- La6SCl8 (space group R-3): r2SCAN+rVV10 nearest neighbours (La–S) 2.79 Å, nearest neighbours (La–Cl) 2.90 Å
- yttrium hypocarbide electride (space group R$\bar{3}$m, rhombohedral): r2SCAN+rVV10 rms displacement along one axis at 298 K (Y) 0.076 Å, rms displacement along one axis at 298 K (C) 0.086 Å
- β-calcium chromite: r2SCAN meta-GGA bulk modulus 195 GPa [experiment: bulk modulus = 183 GPa (295 K, synchrotron X-ray diffraction to 16.2 GPa)]
- G-phase Ni$_{16}$Ta$_{6}$Ge$_{7}$: r2SCAN meta-GGA states at the Fermi level 0.62 per eV per atom
- PrKTe$_{4}$ (space group P4/nbm, tetragonal), calculated at 300 K: r2SCAN+rVV10 median speed (heat carriers along the worst direction) 0.98 km/s, median lifetime (heat carriers along the worst direction) 16 ps
- CuCoP$_{2}$O$_{8}$ (space group P2$_{1}$/m, monoclinic): r2SCAN+U volume 11.9 Å³/atom
- Zn$_{3}$CaO$_{4}$ (space group Amm2, orthorhombic): r2SCAN+SOC undoped conductivity over relaxation time (a, 900 K) 0.00036 ×10¹⁸ per Ω m s, undoped conductivity over relaxation time (b, 900 K) 0.00033 ×10¹⁸ per Ω m s, undoped conductivity over relaxation time (c, 900 K) 0.00033 ×10¹⁸ per Ω m s
- ZrTa2B4 (space group Immm): r2SCAN meta-GGA absorption of a small sphere in water (400 to 700 nm) 13 μm²/μm³, absorption of a small sphere in water (700 to 1350 nm) 4.8 μm²/μm³
- Nb$_{3}$LaO$_{9}$ (space group C2/m, monoclinic): r2SCAN shifted to the HSE06 gap refractive index at long wavelengths 2.21, electronic permittivity 4.89, refractive index at 589 nm 2.30, birefringence at long wavelengths 0.053, birefringence at 589 nm 0.059, Abbe number 20
- AuNiRh$_{4}$ (space group P4/mmm, tetragonal): r2SCAN meta-GGA lowest optical phonon at the zone centre (negative if imaginary) 74.43 cm⁻¹
- AlHfSc$_{2}$N (space group P4/mmm, tetragonal): r2SCAN meta-GGA field gradient Vzz (N) -0.55 ×10²¹ V/m², field gradient's asymmetry (N) 0.00, quadrupole coupling size (N) 0.274 MHz, highest NQR line (N) 0.205 MHz
- Ir$_{2}$Mg$_{2}$Si (space group Immm, orthorhombic): r2SCAN meta-GGA states at Fermi level with spin-orbit coupling 0.37 per eV per atom, cohesive energy with spin-orbit coupling 4.78 eV/atom
- Sn$_{2}$CuCa$_{6}$N (space group Fm$\bar{3}$m, cubic), temperature: 600, doping: 19: a constant relaxation time in r2SCAN with spin-orbit coupling Seebeck coefficient with 10¹⁹ electrons per cm³ at 600 K from the bands alone -392 μV/K, Seebeck coefficient with 10¹⁹ holes per cm³ at 600 K from the bands alone 556 μV/K
- quadruple perovskite Cr$_{4}$Mn$_{3}$LaO$_{12}$: r2SCAN meta-GGA bulk modulus 221 GPa
- V$_{3}$AsO$_{9}$ (space group Cc, monoclinic): r2SCAN meta-GGA energy above hull 29 meV/atom, cohesive energy 5.48 eV/atom, density 2.62 g/cm³
- perovskite NdRhO3 (space group Pnma), at 300 K: r2SCAN meta-GGA frequency below which heat is carried (50%) 71 cm-1, frequency below which heat is carried (90%) 205 cm-1